DFT results

r²SCAN predicts that BaBiO₆Ru [P312] (at 300 kelvin) has a phonon frequency at 50% of cumulative κ_lat (grain size 100 nm) of 56 1/cm and a phonon frequency at 90% of cumulative κ_lat (grain size 100 nm) of 179 1/cm.

r²SCAN predicts that Ga₂Pd₆Sr₃ [Im3̄m] has a reflection dip wavelength λ_dip of 480 nm and a reflectivity at the dip wavelength of 42 %.

r²SCAN gives O₉Pu₂Rb₃Tl [P3̄m1] a size of the spin moment per plutonium atom with spin-orbit interaction included of 1.18 μ_B.

r²SCAN gives B₂Ni₂Y [Fddd] (uniaxial strain ∥ [001]: +1%) a maximum distance from Y to its first-shell neighbors of 3.564 angstrom and an average Poisson strain of -0.416 %.

GGA-PBEsol gives Pb₄S₂Se₃Sn [R3̄m] (biaxially strained by -2% in the (0001) plane) an energy relative to the unstrained structure of 5.473 meV atom⁻¹ and a ⟨σ∥⟩ (tension positive) of -1.622 GPa.

r²SCAN predicts that rock-salt OSr [Fm3̄m] (biaxially strained by +0.8% in the (001) plane) (remark: without LO-TO splitting) has a highest Γ-point phonon frequency of 226 1/cm. Measurements on unstrained OSr (Fm-3m) find a highest zone-centre phonon of 224 cm⁻¹.

r²SCAN gives AlGeO₅Y [Pbam] (at 600 kelvin) a median mean free path Λ of thermal energy carriers of 21 nm, a median vg of heat-carrying phonons of 4.0 km/s and a median phonon scattering time for heat-carrying modes of 4.8 ps.

r2SCAN+rVV10 predicts that Rb2LuScS4 [P-3m1] (at 600 K) has a median group velocity of heat-carrying phonons along the direction of lowest thermal conductivity of 1.7 km/s and a median relaxation time of heat-carrying phonons along the lowest-κ direction of 10 ps.